Simulation summary

As measured, RbLaO2 (R-3m) at ambient pressure has a = 3.739, c = 19.64 Å (diffraction). RbLaO2 (R-3m) (at 2.5 GPa) was studied in PBEsol, where its a-axis lattice constant equals 3.682 Å, its unit-cell edge length c equals 19.07 Å, its density equals 5.704 g/cm³, its mean nearest-neighbour distance equals 2.552 Å, its minimum first-shell coordination distance d_min of O equals 2.429 Å and its distance from O to its farthest first-shell neighbor equals 2.429 Å.
Experiment gives unstrained CeO2 (Fm-3m) a density of 7132 kg/m³ (296 K). Experiment gives unstrained CeO2 (fluorite, Fm-3m) a = 5.411 Å (powder, after six TPR/OSC redox cycles, XRD). Within PBEsol, ceria (CeO2) (Fm-3m) (-2% uniaxial strain along [111]) is found to have an a-axis lattice constant of 5.389 Å, a density of 7.307 g/cm³, a mean nearest-neighbour distance of 2.297 Å, a minimum first-shell coordination distance d_min of Ce of 2.297 Å, a distance from Ce to its farthest first-shell neighbor of 2.346 Å and a mean ε_trans of 0.753 %.
Measurements on Ca2ZnN2 (I4/mmm) find a = 3.583, c = 12.658 Å. Ca2ZnN2 (No. 139) was studied in PBEsol, where its a-axis lattice constant equals 3.542 Å, its unit-cell edge length c equals 12.44 Å, its density equals 3.693 g/cm³ and its mean nearest-neighbour distance equals 2.040 Å.
Within PBEsol, ordered Ga0.5Al0.5P (No. 156) (P = 2 GPa) is found to have an a-axis lattice constant of 3.817 Å, a unit-cell edge length c of 6.288 Å, a density of 3.320 g/cm³, a mean nearest-neighbour distance of 2.342 Å, a minimum first-shell coordination distance d_min of Ga of 2.342 Å and a distance from Ga to its farthest first-shell neighbor of 2.346 Å.